| crystal | symmetry | system | method | remark | result | experimental value |
|---|---|---|---|---|---|---|
| MoPt2 | Immm, No. 71 | (100) plane strained biaxially by -0.8% | PET-OMat-S (machine-learned potential) | without LO-TO splitting | ω_max(Γ) 182 cm⁻¹ | - |
| RbMnIO6 | P312, No. 149 | - | r2SCAN | - | E_hull 0.0 meV/atom; cohesive energy of the solid 3.72 eV per atom; density 4.29 g/cm3; spin-orbit-corrected formation energy per atom -1.230 eV per atom | - |
| Sr2CoO3 | Immm | - | r2SCAN+rVV10 | - | formation energy from the elements -2.45 eV per atom | - |
| NaSmTe2 | R-3m, No. 166 | - | HSE06 | - | net magnetization 1.25 μB per atom | - |
| MgZrCl6 | P-31c, No. 163 | - | r2SCAN+rVV10 | - | per-axis rms displacement of Mg atoms from equilibrium at 0 K 0.064 Å; per-axis rms displacement of Zr atoms from equilibrium at 0 K 0.044 Å; per-axis rms displacement of Cl atoms from equilibrium at 0 K 0.062 Å | - |
| La4YN4 | C2/m | - | r2SCAN | - | modulus of rigidity (G) 55.0 GPa; Young's modulus 134 GPa; Poisson coefficient 0.22; density 6.56 g/cm3; bulk modulus B 78.2 GPa; A_U 0.05 | - |
| zinc-blende MgTe | - | - | r2SCAN+rVV10 | - | average volume per atom 33.4 A^3/atom | MgTe (P63mc): volume 33.00 Å³/atom (diffraction) |
| Zn3(AsO4)2 | P2_1/c, No. 14 | Co incorporated on the Zn sublattice, Wyck. 2a, frac. coords. 0 0 0 | r2SCAN with HSE06 band edges | further charges may be stable | (+1/0) charge transition level above the VBM 1.66 eV; (+1/0) charge transition level below the CBM 2.72 eV | - |
| Sr2Pd3AgZn4 | P-4m2 | - | r2SCAN | - | unscreened intraband plasma energy 4.79 eV; minimum Drude plasma frequency over polarization directions 3.42 eV; energy of the lowest-lying plasmon 10.25 eV; −ε′/ε″ (633 nm) 1.1; solar absorptance of an opaque sample 29 %; light transmittance τ_v of a 10 nm layer 39 % | - |
| orthorhombic SiP2 | Pbam, No. 55 | at a temperature of 600 K | r2SCAN+rVV10 | - | a-axis lattice thermal conductivity of a single 100 nm grain 3.6 W/m·K; phonon thermal conductivity in the b direction inside one 100 nm grain 0.70 W/m·K; κ_L ∥ c (within one 100 nm grain) 24 W/m·K | - |
| Ta4Pd | Fmmm, No. 69 | - | r2SCAN | - | average volume per atom 17.3 A^3/atom | - |
| ilmenite-type NaBiO3 | - | - | r2SCAN | - | modulus of rigidity (G) 31.7 GPa; Young's modulus 82.4 GPa; Poisson coefficient 0.30; density 6.49 g/cm3; bulk modulus B 60.0 GPa; A_U 1.3 | density 6.5 g/cm³ (given as relative density) |